Calculated properties

With DFT (PBEsol), we obtain for Si9Ge3N16 (space group P1) an energy of formation of -0.95 eV per atom.
With DFT (r2SCAN), we obtain for Mg3Pb4S3Se4 (space group R3m) an energy of formation of -0.99 eV per atom.
Calculations on Ni2Cr (space group Cmcm) with DFT (r2SCAN) yield an energy of formation of 0.04 eV per atom.
With DFT (r2SCAN), we obtain for AlGaCo2 (space group P4/mmm) an energy of formation of -0.37 eV per atom.
With DFT (r2SCAN), we obtain for Ga8Co4Y (space group I4/mmm) an energy of formation of -0.29 eV per atom.
With DFT (PBEsol), we obtain for In3Ti (space group I4/mmm) an energy of formation of -0.11 eV per atom.
Calculations on Ag2OsSc8 (space group C2/m) with DFT (r2SCAN) yield an energy of formation of -0.25 eV per atom.
Calculations on Al2SbP (space group I-42d) with r2SCAN+rVV10 yield an energy of formation of -0.45 eV per atom.
Calculations on Rb2SnO2 (space group P212121) with HSEsol yield an energy of formation of -1.40 eV per atom.
With HSE06+D3, we obtain for Sn12PoS23 (space group P1) an energy of formation of -0.39 eV per atom.
Calculations on Ni(SO4)2 (space group C2/m) with r2SCAN+U+rVV10 yield an energy of formation of -1.10 eV per atom.
Calculations on CsAgV2Cl8 (space group P-3) with r2SCAN+U+rVV10 yield an energy of formation of -1.43 eV per atom.
With DFT (PBEsol), we obtain for SnGe2Si5 (space group Pmm2) an energy of formation of 0.07 eV per atom.
Calculations on ZnLaNaTe3 (space group Cmcm) with r2SCAN+rVV10 yield an energy of formation of -1.22 eV per atom.
With hybrid DFT (HSE06), we obtain for Zr5NbAu2 (space group P-4m2) an energy of formation of -0.31 eV per atom.
Calculations on V2S3 (space group R-3c) with DFT (r2SCAN) yield an energy of formation of -1.06 eV per atom.
Calculations on BaCu13 (space group Fm-3c) with DFT (r2SCAN) yield an energy of formation of -0.01 eV per atom.
With TM, we obtain for W3P (space group Pm-3n) an energy of formation of 0.18 eV per atom.
Calculations on CaMgAuIn (space group Amm2) with DFT (r2SCAN) yield an energy of formation of -0.62 eV per atom.
Calculations on Hg4Zn4SeSTe6 (space group Cm) with PET-OMat-S (machine-learned potential) yield an energy of formation of -0.30 eV per atom.
With DFT (r2SCAN), we obtain for Al3CuSc3Si2 (space group P-62m) an energy of formation of -0.66 eV per atom.
Calculations on NbSeS4 (space group C2/c) with rSCAN (remark: doubtful: it includes the strain energy of another functional's geometry) yield an energy of formation of -0.43 eV per atom.
With DFT (r2SCAN), we obtain for Fe31Si12 (space group P321) an energy of formation of -0.16 eV per atom.
With DFT (r2SCAN), we obtain for GaInLi2Se2Te2 (space group P1) (remark: doubtful: it includes the strain energy of another functional's geometry) an energy of formation of -0.86 eV per atom.
As measured, In2Te3 (cubic, F-43m) has a formation enthalpy of -191.6 kJ/mol (298 K). With revTPSS, we obtain for In2Te3 (space group Imm2) an energy of formation of -0.27 eV per atom.
With DFT (r2SCAN), we obtain for GaMn2TiC2 (space group P63/mmc) an energy of formation of -0.44 eV per atom.
When PbSiO3 (phase not stated) is measured, the formation enthalpy is -2.3749 eV/atom (298 K). With GAM, we obtain for PbSiO3 (space group Pm-3m) an energy of formation of -1.44 eV per atom.
With DFT (r2SCAN), we obtain for Am4CeN5 (space group R-3m) an energy of formation of -1.39 eV per atom.
With DFT (r2SCAN), we obtain for La2Ga3Ge4 (space group Cmce) an energy of formation of -0.49 eV per atom.
Measurements on ZrMn2 (P63/mmc) find a formation enthalpy of -74.1 kJ/mol (powder, high-temperature direct synthesis calorimetry). Calculations on ZrMn2 (space group R-3m) with DFT (r2SCAN) yield an energy of formation of -0.14 eV per atom.
Calculations on ScSiTe3 (space group R-3) with DFT (r2SCAN) yield an energy of formation of -0.81 eV per atom.
With DFT (r2SCAN), we obtain for Ru2ZrO6 (space group Pbcn) an energy of formation of -1.93 eV per atom.